First-principles data

Q: What does r2SCAN+rVV10 give for C6H16P2O4 [P-1]?
A: The density is 1.48 g/cm3, the energy above the convex hull of competing phases is 252 meV/atom and the crystal binding energy relative to isolated atoms is 4.02 eV atom⁻¹.

Task: estimate the r2SCAN meta-GGA result for cesium manganese oxide (CsMn3O6) [Cm, No. 8].
Answer: density 4.22 g/cm3, energy above the convex hull of competing phases -13 meV/atom and crystal binding energy relative to isolated atoms 4.82 eV atom⁻¹

Task: estimate the r2SCAN meta-GGA result for lithium nickel fluoride (LiNiF3) [R3c, No. 161].
Answer: maximum local magnetic moment 1.70 Bohr magnetons, saturation magnetisation μ_0M_s 0.00 T and ferromagnetic stabilization energy relative to the lowest competing magnetic order -31 meV per magnetic atom

Q: What does DFT (PBEsol) give for MgCdZnTe3 [P3m1]?
A: The a is 4.474 Å, the unit-cell parameter c is 11.01 Å, the density is 5.090 g/cm3 and the mean nearest-neighbour distance is 2.709 Å.

Q: What does r2SCAN meta-GGA give for BaB2O4 [R3c, No. 161]?
A: The density is 3.83 g/cm3 and the crystal binding energy relative to isolated atoms is 6.58 eV atom⁻¹.
Experimentally, it has a density of 3.85 g/cm³ (β, 298 K).

Q: What does r2SCAN+U give for Ni2Fe5OsO12 [R32]?
A: The density is 6.32 g/cm3 and the energy above the convex hull of competing phases is 54 meV/atom.

Task: estimate the PBEsol+DMFT at 1200 K, paramagnetic result for cubic CoO [Fm-3m, No. 225] (double counting: following, kelvin: 1200).
Answer: DMFT bandgap E_g in the PM phase 3.1 eV, largest long-lived local moment along one axis in paramagnetic DMFT 2.9 Bohr magnetons and largest instantaneous local magnetic moment along one axis from DMFT 2.89 Bohr magnetons

Q: What does PBE0@PBE give for rock-salt NaH (at 6 GPa)?
A: The calculated E_g (direct) is 6.984 eV.

Q: What does DFT (PBEsol) give for scandium aluminum arsenide (ScAlAs2) [P-4m2, No. 115]?
A: The atomic volume is 25 Å^3/atom.

Q: What does DFT-LDA give for ordered AlP0.5Sb0.5 [P-4m2, No. 115]?
A: The calculated E_g (direct) is 0.574 eV.

Task: estimate the DFT (PBEsol) result for thallium bismuth sulfide (TlBiS2) [R-3m, No. 166].
Answer: atomic volume 26 Å^3/atom
In experiments on it, the volume is 26.59 Å³/atom (295 K, diffraction).

Q: What does HSE06 hybrid DFT give for Hg2TlSbTe4 [C2, No. 5]?
A: The calculated minimum vertical gap between the valence and conduction bands is 0.66 eV.

Q: What does DFT-LDA give for intermetallic YAg4 [I4/m, No. 87]?
A: The atomic volume is 18 Å^3/atom.

Task: estimate the DFT (PBEsol) result for beryllium magnesium oxide (BeMg3O4) [I-42m, No. 121].
Answer: electron effective mass m* 0.36 m₀

Q: What does DFT (PBE) give for calcium osmium beryllium hydride (CaOsBeH6) [R3m, No. 160]?
A: The atomic volume is 9 Å^3/atom.

Task: estimate the PBE0@PBE result for BAl2N3 [P-3m1, No. 164].
Answer: calculated band gap 4.9 eV

Task: estimate the an optimally tuned hybrid (PBE-based) result for Rb3TeF [Pm-3m, No. 221].
Answer: tuned SR EXX fraction 41.5 % and position variance ⟨r²⟩ − ⟨r⟩² of the tuning Wannier function 3.48 Å²

Q: What does DFT (PBE) give for Ga3BAs4 [P-43m]?
A: The calculated band gap is 0.6 eV.

Task: estimate the r2SCAN+U result for vanadium rhenium fluoride (VReF6) [R-3, No. 148].
Answer: density 5.33 g/cm3 and energy above the convex hull of competing phases 61 meV/atom

Task: estimate the r2SCAN meta-GGA result for MgCuSn [P4/nmm].
Answer: ΔH_f -0.1 eV atom⁻¹

Task: estimate the r2SCAN+U result for chromium tungsten chloride (CrWCl6) [P2/m, No. 10].
Answer: atomic volume 35 Å^3/atom

Q: What does r2SCAN+D4 give for AlPBr5Cl3 [R3, No. 146]?
A: The magnetization M is 0.0 μB per atom.

Q: What does r2SCAN+rVV10 give for intermetallic CuAg5Al2 [P4/mmm, No. 123]?
A: The free-carrier plasma frequency along the direction where it is highest is 7.03 eV and the plasma frequency spread Δω_p (max − min) is 0.11 eV.

Q: What does r2SCAN+U give for potassium yttrium manganese oxide (KY2MnO5) [Immm, No. 71]?
A: The density is 4.82 g/cm3.

Q: What does r2SCAN+rVV10 give for BOF [P6_3/m, No. 176]?
A: The atomic volume is 9 Å^3/atom.

Task: estimate the PBEsol+Gutzwiller result for intermetallic Co2TiIn [Fm-3m, No. 225].
Answer: quasiparticle mass renormalisation m*/m_DFT within the Gutzwiller approximation (GA) 1.25, electronic specific heat coefficient per formula unit (Gutzwiller approximation) 17.2 mJ/(mol K²) and RMS local magnetic moment along one axis on the most magnetic site (Gutzwiller approximation) 1.50 Bohr magnetons

Q: What does DFT (PBEsol) give for lead manganese vanadium oxide (Pb2MnVO6) [P2_1/m, No. 11]?
A: The density is 6.95 g/cm3.

Task: estimate the DFT (PBEsol) result for Sc2Cd6SnC [R-3m].
Answer: calculated band gap 0.0 eV

Task: estimate the r2SCAN meta-GGA result for cesium rubidium aluminum fluoride (CsRb2AlF6) [P4/nmm, No. 129].
Answer: ΔH_f -3.4 eV atom⁻¹

Q: What does PET-OMAD-S (machine-learned potential) give for hafnium vanadium nitride (Hf2VN3) [P-3m1, No. 164] (remark: without LO-TO splitting)?
A: The highest optical phonon frequency at Γ is 577 cm-1.

Task: estimate the DFT (PBEsol) result for the (110) surface of TiGeSi [F222] (8.4 Å film).
Answer: D(E) averaged from about 0.2 eV below to about 0.2 eV above E_F 0.572 states/eV per atom

Q: What does VASP (PBEsol) give for germanium alloyed with 35% silicon and grown at 900 °C with 10^20.18 gallium atoms per cubic centimeter (remark: in holes, at the solubility limit)?
A: The common logarithm of the doping limit per cubic centimetre is 20.81.